DFT results

Ag3FeF7 (space group Cm, #8); r²SCAN+U; mean Bader charge (Ag): 0.97 e; mean Bader charge (Fe): 2.13 e; mean Bader charge (F): -0.72 e
MnSbSe4 (space group P2/m, #10); r²SCAN+rVV10; elastic constant (C44): 40.6 GPa; elastic constant (C55): 12.8 GPa; elastic constant (C66): 8.2 GPa; elastic constant (C15): -0.9 GPa; elastic constant (C25): -5.7 GPa; elastic constant (C35): 5.2 GPa
calcium ferrite-type MgAl2O4 (space group Pnma); HSE06; calculated band gap: 7.14 eV
Cd5ZnO6 (space group C2/m, #12), (10-1) surface plane, outermost layer O, subsurface Cd5ZnO4; r2SCAN; tensile surface stress averaged over directions: 2.6 N/m
FeCoRhIr (space group Pmmm, #47); r2SCAN; electrons per atom (filled shells, Ir 5d): 8.1; band centre from the Fermi level (filled shells, Ir 5d): -3.19 eV
gadolinium calcium oxoborate (Ca4GdO(BO3)3) (space group Cm, #8); r²SCAN+rVV10, with HSE06's ε∞; static dielectric constant: 10.0 [experiment: static permittivity = 10.5 (along a, free permittivity ε11)]
strontium monoaluminate (SrAl2O4) (space group C2, #5), (100) surface plane, outermost layer Al2O2, subsurface O, from the bulk band edges; r2SCAN; surface electron affinity: 2.41 eV
La2MgPd (space group P4/mmm, #123); r2SCAN; nearest neighbours (La–Pd): 3.17 Å; nearest neighbours (La–Mg): 3.49 Å
SiGeN2O (space group P1, #1); PBEsol; highest zone-centre vibration of the computed cell: 934.8 cm⁻¹; energy of mixing from Ge2N2O and Si2N2O in the Cc structure: -0.135 meV/atom
chalcopyrite silver aluminum disulfide, -1% biaxial strain in the (100) plane; HSE06; lattice constant c: 10.28 Å; density: 3.898 g/cm³; mean distance to the nearest neighbour: 2.333 Å; shortest distance from S to its first shell of neighbours: 2.253 Å; longest distance from S to its first shell of neighbours: 2.573 Å; strain normal to the (100) plane: 1.253 % [experiment: unstrained AgAlS2 (chalcopyrite, I-42d): a = 5.707, c = 10.28 Å (298 K), density = 3.94 g/cm³]
amorphous Al40Si30Mg23P7 oxide; r²SCAN+rVV10 (remark: a learned potential made the glass); density: 2.854 g/cm³; Young's modulus: 106.226 GPa; mean coordination of the cations: 4.370; mean bond length: 1.795 Å; formation energy: -3.030 eV/atom
NaIn2Ga (space group Pnma), (112) surface; r²SCAN+rVV10; surface energy: 0.65 J/m2
Mg2Sn2As3P (space group C2, #5), positive charge carriers (holes); r²SCAN with spin–orbit coupling; Seebeck coefficient at 600 K (doping 1e+18 per cm³): 600 μV/K; Seebeck coefficient at 600 K (doping 1e+19 per cm³): 405 μV/K; Seebeck coefficient at 600 K (doping 1e+20 per cm³): 228 μV/K; Seebeck coefficient at 600 K (doping 1e+21 per cm³): 100 μV/K
Cs2LiAsBr6 (space group Fm-3m, #225); r²SCAN+rVV10; energy above hull: 24 meV/atom; cohesive energy: 2.91 eV/atom; density: 4.42 g/cm³
SrIrO3 (space group R-3); r2SCAN; density: 7.84 g/cm³; energy above competing phases: 132 meV/atom; cohesive energy: 5.20 eV/atom; states at Fermi level: 0.08 per eV per atom
Al deposited on ZnSe(110); r2SCAN; interface energy: 0.36 J/m²